Simulation summary

Q: What does DFT-r2SCAN give for 1T-LiTiSe$_{2}$?
A: The mean atomic volume is 18.4 Å^3/atom.

Task: estimate the MACE-MPA-0 (machine-learned potential) result for rock-salt ScAs (space group Fm-3m) (-1.2% biaxial strain in the (001) plane).
Answer: mean atomic volume 20.3 Å^3/atom
Experimentally, unstrained ScAs (Fm-3m) has a volume of 20.39 Å³/atom (diffraction).

Q: What does DFT-r2SCAN give for zincblende boron nitride (uniaxial strain ε = +3.6% along [001])?
A: The mean atomic volume is 6.0 Å^3/atom.
Experimentally, unstrained BN (F-43m) has a volume of 5.91 Å³/atom (diffraction).

Q: What does r²SCAN+rVV10 give for PaOClF$_{2}$ (space group Pnma, no. 62)?
A: The formation energy is -3.52 eV atom⁻¹.

Task: estimate the DFT-r2SCAN result for V$_{2}$RhSb$_{3}$ (space group R-3c, no. 167).
Answer: magnetic moment per atom 0.78 μ_B/atom

Q: What does r²SCAN+D4 give for SICl$_{3}$ (space group I-43m, no. 217)?
A: The magnetic moment per atom is 0.00 μ_B/atom.

Q: What does DFT-r2SCAN give for NiSi$_{4}$ (space group R-3m, no. 166)?
A: The highest zone-centre vibrational wavenumber excluding the longitudinal-optical (LO) shift is 502 1/cm, the frequency of the lowest-lying optical mode is 43 1/cm and the rms vibrational wavenumber is 297 1/cm.

Q: What does r²SCAN+rVV10 give for MgSb2Te4 (space group C2/m)?
A: The mean atomic volume is 32.6 Å^3/atom.

Task: estimate the r²SCAN+rVV10 result for Zn(CN)(NH$_{2}$) (space group Pmc2$_{1}$, no. 26).
Answer: calculated density 2.60 g/cm^3, energy above the lowest-energy combination of other phases 100 meV atom⁻¹ and atomisation energy per atom 4.12 eV atom⁻¹

Q: What does DFT-HSE06 give for bismuth monosulfide (BiS) (space group C2/m, no. 12)?
A: The calculated energy band gap is 0.00 eV.

Q: What does MACE-MPA-0+D3(BJ) (machine-learned potential) give for strontium pyrotantalate (Sr$_{2}$Ta$_{2}$O$_{7}$) (space group Fd-3m, no. 227)?
A: The frequency of the lowest Γ-point optical mode (negative values denote imaginary frequencies) is 44.30 1/cm.

Task: estimate the DFT-r2SCAN result for Cu$_{3}$MnFeS$_{4}$ (space group I-42m, no. 121).
Answer: formation energy -0.53 eV atom⁻¹